DFT results

hybrid DFT (HSE06) gives TmBi2O4Br [P4/mmm] (remark: 4f levels left out) a calculated direct gap Eg^dir of 2.86 eV. hybrid DFT (HSE06) predicts that antifluorite K₂O [Fm3̄m, No. 225] has a calculated direct gap Eg^dir of 3.67 eV and a bandgap calculated with spin–orbit coupling (SOC) of 3.15 eV. hybrid DFT (HSE06) gives CsNa₃PbO₄ [P1̄, No. 2] a calculated direct gap Eg^dir of 3.03 eV, a bandgap calculated with spin–orbit coupling (SOC) of 3.03 eV and a calculated direct gap Eg,dir with spin-orbit coupling included of 3.03 eV. HSEsol gives Hg2GeSiAs4 [I-4] a calculated direct gap Eg^dir of 0.16 eV, a density ρ of 6.95 g/cm³ and a formation energy ΔEcp relative to the most competing phases of 7 meV per atom. DFT (r2SCAN) gives NaLiTiN₂ [C2/m, No. 12] a calculated direct gap Eg^dir of 2.60 eV. hybrid DFT (HSE06) predicts that Tl2Mn2VSe4 [C2/m] has a calculated direct gap Eg^dir of 2.22 eV and a bandgap calculated with spin–orbit coupling (SOC) of 1.54 eV. hybrid DFT (HSE06) predicts that ZrPtSn [F4̄3m, No. 216] has a calculated direct gap Eg^dir of 2.15 eV and a bandgap calculated with spin–orbit coupling (SOC) of 1.18 eV. hybrid DFT (HSE06) predicts that C₄H₁₀BaN₈O₆ [P1̄, No. 2] has a calculated direct gap Eg^dir of 3.14 eV and a bandgap calculated with spin–orbit coupling (SOC) of 3.14 eV. hybrid DFT (HSE06) predicts that CuZnP [R3m] has a calculated direct gap Eg^dir of 0.83 eV, a bandgap calculated with spin–orbit coupling (SOC) of 0.15 eV and a calculated direct gap Eg,dir with spin-orbit coupling included of 0.82 eV. hybrid DFT (HSE06) gives AgCuSbS₄ [Imma, No. 74] a calculated direct gap Eg^dir of 0.71 eV. hybrid DFT (HSE06) predicts that Li₂SrSiO₄ [Ama2, No. 40] has a calculated direct gap Eg^dir of 6.44 eV. DFT (r2SCAN) predicts that CsB₇O₁₀(OH)₂ [C2/c, No. 15] has a calculated direct gap Eg^dir of 6.57 eV. r2SCAN+rVV10 predicts that C10H8Br2CuI2N2 [C2/c] has a calculated direct gap Eg^dir of 1.23 eV and a bandgap calculated with spin–orbit coupling (SOC) of 1.19 eV. hybrid DFT (HSE06) gives Te₂BrCl [C2/m, No. 12] a calculated direct gap Eg^dir of 1.51 eV, a bandgap calculated with spin–orbit coupling (SOC) of 1.32 eV and a calculated direct gap Eg,dir with spin-orbit coupling included of 1.32 eV. hybrid DFT (HSE06) gives NaRuCl₅ [C2/c, No. 15] a calculated direct gap Eg^dir of 1.62 eV. Measurements on Tm2ZnS4 (Pnma) find a band gap of 3.6 eV (olivine type). rev-vdW-DF2 predicts that Tm₂ZnS₄ [Pnma, No. 62] (remark: 4f levels left out) has a calculated direct gap Eg^dir of 2.27 eV. In the lab, Na3PS4 (P-421c) shows a band gap of 4.05 eV (powder, UV-vis diffuse reflectance). optB86b-vdW predicts that tetragonal Na₃PS₄ has a calculated direct gap Eg^dir of 2.14 eV. hybrid DFT (HSE06) gives C15H21BrO2 [P21] a calculated direct gap Eg^dir of 5.05 eV and a bandgap calculated with spin–orbit coupling (SOC) of 5.01 eV. hybrid DFT (HSE06) gives CaSn₂S₂ [P3̄m1, No. 164] a calculated direct gap Eg^dir of 0.90 eV. r2SCAN+U predicts that CsTl2PuCl6 [P21/c] has a calculated direct gap Eg^dir of 2.01 eV and a bandgap calculated with spin–orbit coupling (SOC) of 1.84 eV. Experimentally, SiAs (C2/m) has a band gap of 1.45 eV (powder, diffuse reflectance). hybrid DFT (HSE06) predicts that monoclinic SiAs has a calculated direct gap Eg^dir of 1.64 eV and a bandgap calculated with spin–orbit coupling (SOC) of 1.52 eV. CAM-B3LYP gives NbI₅ [P1̄, No. 2] (on the r2SCAN+rVV10 structure) a calculated direct gap Eg^dir of 3.87 eV. hybrid DFT (HSE06) predicts that Fr₃NbF₇ [Cm, No. 8] has a calculated direct gap Eg^dir of 2.18 eV. hybrid DFT (HSE06) predicts that KNa5V2O2S6 [P21] has a calculated direct gap Eg^dir of 3.00 eV, a density ρ of 2.22 g/cm³ and a formation energy ΔEcp relative to the most competing phases of 12 meV per atom.